(010) GaPdMg surface in Pnma, no. 62, 4.2 Å thick film by DFT (r2SCAN) (remark: doubtful) => DOS near E_F (about ±0.2 eV) 0.331 states/eV per atom
Co5Si in P-62m, no. 189 by vdW-DF-C09 => DOS near E_F (about ±0.2 eV) 1.367 states/eV per atom, spin polarisation near the Fermi level -49.33 %, largest local magnetic moment (spin contribution) 1.214 μB
(10-10) GaCu4Pd7 surface in P-3m1, no. 164, 3.7 Å thick film by r2SCAN+rVV10 => DOS near E_F (about ±0.2 eV) 0.556 states/eV per atom
Ga3CuBa in I4mm, no. 107, +1.6% isotropic strain within the (001) plane by TASK => DOS near E_F (about ±0.2 eV) 0.369 states/eV per atom
(11-20) AuYSi surface in P63mc, no. 186, 6.4 Å thick film by r2SCAN+D3(BJ)-ATM+SOC (remark: doubtful) => DOS near E_F (about ±0.2 eV) 0.479 states/eV per atom
(101) gamma-CuTi-type AgTi surface, 5.4 Å thick film by r2SCAN+SOC (remark: doubtful) => DOS near E_F (about ±0.2 eV) 1.056 states/eV per atom
NiMnBaP2 in I-4m2, no. 119, +1.5% [001]/[100] shear strain by hybrid DFT (HSE06) => DOS near E_F (about ±0.2 eV) 0.247 states/eV per atom
IrSr2O3 in Immm, no. 71, lattice parameters set to Ba2IrO3 values by DFT (PBEsol) => DOS near E_F (about ±0.2 eV) 0.251 states/eV per atom
In4IrSc5 in P4/mmm, no. 123, -0.5% isotropic strain within the (001) plane by LAK => DOS near E_F (about ±0.2 eV) 0.771 states/eV per atom
(001) AgCr2S4 surface in C2/m, no. 12, 5.3 Å thick film by DFT (r2SCAN) => DOS near E_F (about ±0.2 eV) 0.366 states/eV per atom, spin polarisation near the Fermi level -53.41 %
Cu4W in I4/m, no. 87, lattice parameters set to WNi4 values by rev-vdW-DF2 => DOS near E_F (about ±0.2 eV) 0.868 states/eV per atom
Pb3Cd3LaCe in P-4m2, no. 115, +2.4% isotropic strain within the (100) plane by DFT (PBEsol) => DOS near E_F (about ±0.2 eV) 1.392 states/eV per atom, total energy per atom referenced to zero strain 7.592 meV/atom, average of the two in-plane principal stresses (tension taken as positive) 1.853 GPa
CaMgAgAuGa in C2221 by hybrid DFT (HSE06) => DOS near E_F (about ±0.2 eV) 0.389 states/eV per atom
(11-20) AuHf4GeN2 surface in P-6m2, no. 187, 6.4 Å thick film by DFT (LDA) (remark: doubtful) => DOS near E_F (about ±0.2 eV) 0.544 states/eV per atom
SnGaPt2Mg4 in P-6m2, no. 187 by LAK => DOS near E_F (about ±0.2 eV) 0.160 states/eV per atom
Pd2SrGeP in I4mm, no. 107 by hybrid DFT (HSE06) => DOS near E_F (about ±0.2 eV) 0.329 states/eV per atom
GaNb4C2P in P-6m2, no. 187 by LDA+SOC => DOS near E_F (about ±0.2 eV) 0.377 states/eV per atom
Al2Hf4CN in P-3m1, no. 164 by WC => DOS near E_F (about ±0.2 eV) 0.368 states/eV per atom
AuPt2Sr6 in P-31m, no. 162 by DFT (r2SCAN) (remark: doubtful: the k-mesh, or the interpolation on it, may be too coarse) => DOS near E_F (about ±0.2 eV) 0.501 states/eV per atom
B19 AuTi by hybrid DFT (HSE06) => DOS near E_F (about ±0.2 eV) 0.509 states/eV per atom, spin polarisation near the Fermi level -18.80 %, largest local magnetic moment (spin contribution) 1.112 μB; vs observed: ordered moment = 0.15 μB (orthorhombic Pmma, for Ti, neutron diffraction)
Al2Ga3N2Sb3 in R3m, no. 160 by AM05 => DOS near E_F (about ±0.2 eV) 0.235 states/eV per atom
AlAgRu3Mo3 in Pmm2, no. 25 by WC => DOS near E_F (about ±0.2 eV) 0.967 states/eV per atom
AgCo4Ni3 in P3m1 by hybrid DFT (HSE06) (remark: doubtful: the run may have ended in a false, metastable or unconverged electronic or spin state) => DOS near E_F (about ±0.2 eV) 0.252 states/eV per atom, spin polarisation near the Fermi level -16.86 %, largest local magnetic moment (spin contribution) 2.156 μB
Sc2Al3Ge2, (100) film, about 10 Å thick (on the ordered crystal's own axes), with Mg for the outermost Al by hybrid DFT (HSE06) => DOS near E_F (about ±0.2 eV) 0.280 states/eV per atom
(110) V2Ti surface in I4/mmm, no. 139, 4.3 Å thick film by HSEsol => DOS near E_F (about ±0.2 eV) 1.066 states/eV per atom
3R-NbS2 in R3m, +2.25% shear strain between [11-20] and [1-100] by vdW-DF3-opt2 => DOS near E_F (about ±0.2 eV) 0.928 states/eV per atom, average Fermi velocity 2.298 10⁵ m/s, total energy per atom referenced to zero strain 1.738 meV/atom, shear stress component 1.303 GPa
RbGeTe2 in I4/mcm, no. 140 by MS1 => DOS near E_F (about ±0.2 eV) 0.297 states/eV per atom
CuAgCoTi in P4mm, no. 99, under 2 GPa pressure by DFT (PBEsol) => DOS near E_F (about ±0.2 eV) 0.905 states/eV per atom, average Fermi velocity 2.168 10⁵ m/s, Drude plasma energy ħω_p averaged over directions 3.703 eV, intraband plasma energy for polarisation parallel to the basal plane 4.086 eV, c-axis unscreened plasma energy 2.780 eV, directionally averaged resistivity–mean free path product 11.50 10⁻¹⁶ Ω m²
BSe in F-43m by DFT (LDA) => DOS near E_F (about ±0.2 eV) 0.791 states/eV per atom, average Fermi velocity 6.518 10⁵ m/s, relative total energy (R-3m phase taken as zero) 1041 meV/atom
Ta2Hf2C3 in C2/m, no. 12 by DFT (r2SCAN) => DOS near E_F (about ±0.2 eV) 0.273 states/eV per atom
Al5IrTa2 in C2/m, no. 12, +1.2% [010] uniaxial strain by DFT (r2SCAN) => DOS near E_F (about ±0.2 eV) 0.491 states/eV per atom, total energy per atom referenced to zero strain 1.575 meV/atom, uniaxial stress (tension positive) 2.628 GPa
Pb2Ru in I4/mcm, no. 140, under 4.5 GPa pressure by r2SCAN+SOC => DOS near E_F (about ±0.2 eV) 0.778 states/eV per atom